Computed values

Within r2SCAN+rVV10, Sr₁₀In₂N₃ (C2/m) is found to have a mean atomic volume of 30.7 Å³/atom.
Within r2SCAN, Sc₄Sb₂AsSe (P2/m) is found to have a mean atomic volume of 22.9 Å³/atom.
PCl₃ (Pnma) was studied in r2SCAN+rVV10, where its mean atomic volume equals 27.6 Å³/atom.
Within r2SCAN+rVV10, Fr4As2S5 (Cm) is found to have a mean atomic volume of 39.0 Å³/atom.
ordered Sn₀.₄Ge₀.₆Se₀.₂Te₀.₈ (R3m) was studied in r2SCAN+rVV10, where its mean atomic volume equals 28.2 Å³/atom.
Within r2SCAN, ordered In₂Se₀.₅S₀.₅ (R3̄m) (2/2 superlattice) is found to have a mean atomic volume of 26.4 Å³/atom.
Within r2SCAN, Al₄NPAs₂ (Pm) is found to have a mean atomic volume of 18.5 Å³/atom.
Experiment gives ErHg2 (P6/mmm) a volume of 22.80 Å³/atom (diffraction). Within r2SCAN, ErHg2 (P6/mmm) is found to have a mean atomic volume of 23.2 Å³/atom.
ScBeCCl (P63mc) was studied in r2SCAN, where its mean atomic volume equals 13.4 Å³/atom.
Within r2SCAN, Bi₄CuSnIr₇Te₃Se₈ (R3) is found to have a mean atomic volume of 21.1 Å³/atom.
Within HSE06+D3, NaHgCdGaPo4 (I-4) is found to have a mean atomic volume of 35.6 Å³/atom.
Ac2GaSi (P21/m) was studied in r2SCAN, where its mean atomic volume equals 29.9 Å³/atom.
In the lab, unstrained BaBiO3 (R-3) shows a volume of 16.58 Å³/atom (diffraction). rhombohedral BaBiO₃ (R3̄) ([0001] axis strained uniaxially by -1.6%) was studied in r2SCAN+D3(BJ), where its mean atomic volume equals 16.3 Å³/atom.
Within r2SCAN+rVV10, SrIrSb₂ (Cmcm) is found to have a mean atomic volume of 25.7 Å³/atom.
Within EAM (force field), Fe₈Co (I4/mmm) is found to have a mean atomic volume of 11.7 Å³/atom.
LuInCr₂O₈ (P3̄m1) was studied in MS-PBEl, where its mean atomic volume equals 18.0 Å³/atom.
Within PET-OMat-S (machine-learned potential), WPt₂Ni (I4/mmm) is found to have a mean atomic volume of 14.3 Å³/atom.
Within PBEsol, Li₆YLuAs₄ (C2/m) is found to have a mean atomic volume of 16.7 Å³/atom.
V(PO₄)(OH) (P1̄) was studied in r2SCAN+U, where its mean atomic volume equals 10.6 Å³/atom.
Ag₂ZnAlTe₄ (Aem2) was studied in r2SCAN, where its mean atomic volume equals 30.3 Å³/atom.
YMg₉Ag₃ (C2/m) was studied in r2SCAN, where its mean atomic volume equals 21.2 Å³/atom.
Experiment gives CsSnF3 (P21/c) a volume of 22.72 Å³/atom (296 K, diffraction). CsSnF₃ (R3c) was studied in PBEsol, where its mean atomic volume equals 21.9 Å³/atom.
Within r2SCAN, ThZrC₂ (R3̄m) is found to have a mean atomic volume of 16.1 Å³/atom.
Within r2SCAN+rVV10, C7H13NO2S2 (P21) is found to have a mean atomic volume of 8.8 Å³/atom.
Mn5AgAs2 (I4/mcm) was studied in r2SCAN+rVV10, where its mean atomic volume equals 16.0 Å³/atom.
Within vdW-DF-C09, ScNiAl₂ (Cmcm) is found to have a mean atomic volume of 15.7 Å³/atom.
CeZnGeO (P4/nmm) was studied in r2SCAN, where its mean atomic volume equals 17.4 Å³/atom.
Au₈In₂Al (C2/m) was studied in r2SCAN, where its mean atomic volume equals 19.2 Å³/atom.
ordered Mg₀.₂₅Hg₀.₇₅Se₀.₂₅Te₀.₇₅ (R3m) was studied in r2SCAN, where its mean atomic volume equals 33.2 Å³/atom.
AgTaCl6 (R-3) (at 1.5 GPa) was studied in HSE06, where its mean atomic volume equals 24.5 Å³/atom.
Within r2SCAN+rVV10, RbAuPSeS₂ (C2/m) is found to have a mean atomic volume of 25.8 Å³/atom.
Within r2SCAN+U, BiCoSnO5 (C2/c) is found to have a mean atomic volume of 13.3 Å³/atom.